Calculated properties

Compound	Space group	Theory	Remark	Result	lab value
CuGeAsS	Pca21, orthorhombic	r2SCAN	-	high-frequency dielectric constant ε∞ 13.31	-
cobalt metasilicate (CoSiO3)	Pbca, orthorhombic	HSE06	-	high-frequency dielectric constant ε∞ 3.19; refractive index (RI) 1.79; birefringence 0.015; sub-bandgap reflectance 0.080; electronic polarizability αe 5.36 Å³ per formula unit	-
NiAl2S4	Imma, orthorhombic	HSE06	-	high-frequency dielectric constant ε∞ 6.54; refractive index (RI) 2.56; birefringence 0.042; sub-bandgap reflectance 0.192; electronic polarizability αe 18.9 Å³ per formula unit	-
YCu2O4	C2/c, monoclinic	PBEsol+U	-	high-frequency dielectric constant ε∞ 8.91; ionic dielectric constant 6.06; refractive index (RI) 2.98; birefringence 0.888; sub-bandgap reflectance 0.248; electronic polarizability αe 13.1 Å³ per formula unit	-
SrAu2GeS4	I222, orthorhombic	r2SCAN and r2SCAN+rVV10	-	high-frequency dielectric constant ε∞ 6.31; ionic dielectric constant 7.90; refractive index (RI) 2.51; birefringence 0.303; sub-bandgap reflectance 0.185; electronic polarizability αe 28.8 Å³ per formula unit	-
NaPrTiO4	P4/nmm, tetragonal	HSE06	-	high-frequency dielectric constant ε∞ 3.92; refractive index (RI) 1.98; birefringence 0.069; sub-bandgap reflectance 0.108; electronic polarizability αe 10.7 Å³ per formula unit	-
BaCrTeO6	C2	HSE06	-	high-frequency dielectric constant ε∞ 3.71; refractive index (RI) 1.93; birefringence 0.283; sub-bandgap reflectance 0.100; electronic polarizability αe 15.1 Å³ per formula unit	-
CuScOTe	P4/nmm, tetragonal	HSE06	-	high-frequency dielectric constant ε∞ 9.15; refractive index (RI) 3.02; birefringence 0.179; sub-bandgap reflectance 0.253; electronic polarizability αe 11.7 Å³ per formula unit	-
LiBa2Fe2N3	C2/c, monoclinic	r2SCAN and HSE06	-	high-frequency dielectric constant ε∞ 7.06; ionic dielectric constant 9.85; refractive index (RI) 2.66; birefringence 0.437; sub-bandgap reflectance 0.205; electronic polarizability αe 21.9 Å³ per formula unit	-
TbBi2O4Cl	P4/mmm, tetragonal	r2SCAN	-	high-frequency dielectric constant ε∞ 5.10; ionic dielectric constant 19.7; refractive index (RI) 2.26; birefringence 0.149; sub-bandgap reflectance 0.149; electronic polarizability αe 18.5 Å³ per formula unit	-
BaIrTeO6	P312, trigonal	HSE06	-	high-frequency dielectric constant ε∞ 3.90; refractive index (RI) 1.98; birefringence 0.340; sub-bandgap reflectance 0.108; electronic polarizability αe 16.4 Å³ per formula unit	-
InTa3O9	P21/m, monoclinic	HSE06	-	high-frequency dielectric constant ε∞ 4.72; refractive index (RI) 2.17; birefringence 0.067; sub-bandgap reflectance 0.137; electronic polarizability αe 20.7 Å³ per formula unit	-
CuC3N3H4Cl	P-1, triclinic	HSE06	-	high-frequency dielectric constant ε∞ 3.02; refractive index (RI) 1.74; birefringence 0.257; sub-bandgap reflectance 0.073; electronic polarizability αe 12.4 Å³ per formula unit	-
La3O2F5	Pnma, orthorhombic	HSE06	-	high-frequency dielectric constant ε∞ 2.94; refractive index (RI) 1.71; birefringence 0.043; sub-bandgap reflectance 0.069; electronic polarizability αe 14.5 Å³ per formula unit	-
PbAs2O6	P-31m, trigonal	HSE06	-	high-frequency dielectric constant ε∞ 3.92; refractive index (RI) 1.98; birefringence 0.008; sub-bandgap reflectance 0.108; electronic polarizability αe 13.5 Å³ per formula unit	refractive index = 2.2 (mean index, visible light)
silver gallium sulfide (AgGaS2)	I-42d, tetragonal	r2SCAN	a coarse k-mesh leaves it low	optical dielectric constant 6.1	electronic permittivity = 5.7 (optical reflectivity)
zinc-blende ZnSe	F-43m	PBE	-	high-frequency dielectric constant ε∞ 7.37	electronic permittivity = 5.9
MgCd7O8	P3m1, trigonal	r2SCAN	-	high-frequency dielectric constant ε∞ 5.64; ionic dielectric constant 4.86; refractive index (RI) 2.38; birefringence 0.060; sub-bandgap reflectance 0.166; electronic polarizability αe 36.3 Å³ per formula unit	-
Ba3Nb2O2(PO4)4	P-1, triclinic	r2SCAN	-	high-frequency dielectric constant ε∞ 3.01; ionic dielectric constant 7.51; refractive index (RI) 1.73; birefringence 0.047; sub-bandgap reflectance 0.072; electronic polarizability αe 39.3 Å³ per formula unit	-
rutile manganese dioxide	-	HSE06	-	high-frequency dielectric constant ε∞ 8.50; refractive index (RI) 2.92; birefringence 0.204; sub-bandgap reflectance 0.239; electronic polarizability αe 4.73 Å³ per formula unit	refractive index = 2.4 (pyrolusite, at 589 nm)
BiIn3S6	P21/m, monoclinic	HSE06	-	high-frequency dielectric constant ε∞ 7.98; refractive index (RI) 2.82; birefringence 0.370; sub-bandgap reflectance 0.228; electronic polarizability αe 38.5 Å³ per formula unit	-
Zn2Al3CrO8	R-3m, rhombohedral	HSE06	-	high-frequency dielectric constant ε∞ 3.45; refractive index (RI) 1.86; birefringence 0.055; sub-bandgap reflectance 0.090; electronic polarizability αe 14.5 Å³ per formula unit	-
SrAg2F8	I422, tetragonal	r2SCAN	-	high-frequency dielectric constant ε∞ 2.54; ionic dielectric constant 2.33; refractive index (RI) 1.60; birefringence 0.065; sub-bandgap reflectance 0.053; electronic polarizability αe 14.2 Å³ per formula unit	-
In5GaF8	I-4	HSE06	-	high-frequency dielectric constant ε∞ 4.09; refractive index (RI) 2.02; birefringence 0.007; sub-bandgap reflectance 0.115; electronic polarizability αe 33.8 Å³ per formula unit	-